Simulation summary

Sr2(O2)F2 (space group C2/m) | r²SCAN+rVV10 | formation energy -3.2 eV per atom
aluminum selenide (Al$_2$Se$_3$) (space group R-3m) | HSE06+D3 | formation energy -0.9 eV per atom [observed: Al2Se3 (Cc): formation enthalpy = -566.8 kJ/mol, or -1.175 eV/atom (powder, 298 K, tabulated standard enthalpy of formation)]
ScIr2Ga (space group P4/mmm) | r2SCAN | formation energy -0.9 eV per atom
La2MnAgAs2O2 (space group P-4m2) | r2SCAN | formation energy -2.0 eV per atom